First-principles data

* TiNi3 (I4/mmm): DFT-PBEsol near-Fermi-level density of states (DOS, window half-width ≈ 0.2 eV) 0.791 states/eV per atom, ⟨v_F⟩ 2.171 10⁵ m/s
* MgHfF6 (Fm-3m): PET-MAD-S 1.6+D3(BJ) (machine-learned potential) atomic volume 16 Å³/atom
* Ba2AgGa3Ge4 (P-4m2): DFT-r2SCAN reflectance at a wavelength of 450 nm 54 %, reflectance at a wavelength of 550 nm 53 %, reflectance at a wavelength of 633 nm 54 %, reflectance at a wavelength of 650 nm 54 %
* cubic BaPbO3 (Pm-3m): r2SCAN+rVV10 formation enthalpy -2.0 eV/atom
* rhombohedral barium titanate, O_i defect: DD-RSH-CAM (+/2+) charge transition level above the VBM 0.55 eV, (+/2+) charge transition level below the CBM 4.68 eV, (0/+) charge transition level above the VBM 1.55 eV, (0/+) charge transition level below the CBM 3.67 eV, (2-/0) charge transition level above the VBM 3.64 eV, (2-/0) charge transition level below the CBM 1.58 eV
* HgSnS (P2_1/m), negative charge carriers (e⁻): r2SCAN+SOC (remark: The undoped crystal's own electrons and holes change the coefficient by 10 μV/K or more up to 10²⁰ per cm³ at 300 K, up to 10²⁰ at 600 K and up to 10²⁰ at 900 K, and the second set's often at heavier doping and lower temperature too. Those values, of which some even have their sign reversed, hang on the overlap, and on giving electrons and holes the same relaxation time. r2SCAN can close a real gap. HSE06 gives these bands no gap) S at carrier concentration 1e+18 cm⁻³ and T = 900 K 27 uV/K, S at carrier concentration 1e+19 cm⁻³ and T = 900 K 23 uV/K, S at carrier concentration 1e+20 cm⁻³ and T = 900 K -22 uV/K, S at carrier concentration 1e+21 cm⁻³ and T = 900 K -97 uV/K
* MgZn4Se5 (Pmn21), ion: Mn2+: a hybrid's calculation of manganese's light (HSE06 ΔSCF on r2SCAN+U's structure, scaled to measurement) luminescence energy of divalent manganese 1.76 eV
* Pd3Bi2Se2 (C2/m), holes: r2SCAN+SOC (remark: The undoped crystal's own electrons and holes change the coefficient by 10 μV/K or more up to 10²¹ per cm³ at 300 K, up to 10²¹ at 600 K and up to 10²¹ at 900 K, and the second set's often at heavier doping and lower temperature too. Those values, of which some even have their sign reversed, hang on the overlap, and on giving electrons and holes the same relaxation time. r2SCAN can close a real gap. HSE06 gives these bands no gap) S at carrier concentration 1e+18 cm⁻³ and T = 900 K -13 uV/K, S at carrier concentration 1e+19 cm⁻³ and T = 900 K -13 uV/K, S at carrier concentration 1e+20 cm⁻³ and T = 900 K -14 uV/K, S at carrier concentration 1e+21 cm⁻³ and T = 900 K -19 uV/K
* CsInNpBr6 (P312): r2SCAN+rVV10 E_hull 138 meV/atom, cohesive energy per atom 3.44 eV/atom, mass density 4.19 g/cm^3, E_form (SOC) -1.522 eV/atom
* Ba5Al5Sn (P-6m2): DFT-r2SCAN unscreened plasma frequency 2.3 eV, ⟨v_F²⟩^(1/2) 0.52 ×10⁶ m/s, electronic density of states N(E_F) for both spin directions 0.24 per eV per atom, electron-phonon coupling strength 0.31, electron–phonon transport coupling constant λ_tr 0.32, phonon energy ħω where cumulative λ_tr(ω) reaches λ_tr/2 10 meV
* SrGeOSe2 (P212121), (001) surface, ending in Se over Sr: DFT-r2SCAN surface energy γ 0.5 J/m²
* KAgF5 (C2/m): DFT-r2SCAN D(E_F) 0.074 per eV per atom
* NiIrPt2 (Cmmm): DFT-r2SCAN atomic volume 14 Å³/atom
* In4HgSeTe2 (P2/m), external pressure of 1 GPa: HSEsol calculated band gap 0.0 eV
* amorphous Fe68B25Sc7: DFT-r2SCAN (remark: a learned potential made the glass) ρ 6.681 g/cm^3, formation energy per atom (E_form) -0.031 eV/atom
* Ba2Zn3 (Immm), on the lattice of Ca2Zn3: DFT-HSE06 near-Fermi-level density of states (DOS, window half-width ≈ 0.2 eV) 0.420 states/eV per atom
* Sr3Cu2Si4 (C2/m): DFT-r2SCAN D(E_F) 0.41 per eV per atom
* Cr (chromium) (Im-3m): revPBE+D3 spin moment per Cr atom 0.82 μ_B; vs experiment: ordered moment 0.4 μB (for Cr, bulk)
* UWB4 (Cmmm): DFT-r2SCAN density of states at the Fermi level with spin-orbit coupling 0.40 per eV per atom
* ordered CdSe0.5S0.5 (P3m1), holes in the valence band: HSE06+SOC S at carrier concentration 1e+18 cm⁻³ and T = 900 K 656 uV/K, S at carrier concentration 1e+19 cm⁻³ and T = 900 K 460 uV/K, S at carrier concentration 1e+20 cm⁻³ and T = 900 K 272 uV/K, S at carrier concentration 1e+21 cm⁻³ and T = 900 K 123 uV/K
* TiMnFe4 (F-43m): SevenNet-0 (machine-learned potential) longitudinal sound speed in the polycrystalline material 4.956 km/s, S-wave velocity of the polycrystalline material 2.742 km/s, Debye temperature Θ_D from the average sound velocity 392.7 K
* Pt2Cu5Au2 (C2/m): DFT-r2SCAN d_NN(Pt–Cu) 2.55 Å, d_NN(Cu–Au) 2.57 Å, distance between nearest copper atoms 2.60 Å
* Y6Ir5Cu (Immm): DFT-r2SCAN electron occupation of the 4d subshell per yttrium atom 2.1, barycentre of the filled part of the Y 4d band referenced to the Fermi energy -2.76 eV, electron occupation of the 5d subshell per iridium atom 8.1, barycentre of the filled part of the Ir 5d band referenced to the Fermi energy -2.55 eV, electron occupation of the 3d subshell per copper atom 9.7, barycentre of the filled part of the Cu 3d band referenced to the Fermi energy -3.12 eV
* TaWIr6 (P-6m2): SevenNet-0 (machine-learned potential) modulus of rigidity (Hill average) 80.33 GPa, VRH Young's modulus 223.0 GPa, elastic modulus C11 440.3 GPa, elastic modulus C12 283.1 GPa, elastic modulus C13 269.8 GPa, elastic modulus C33 461.4 GPa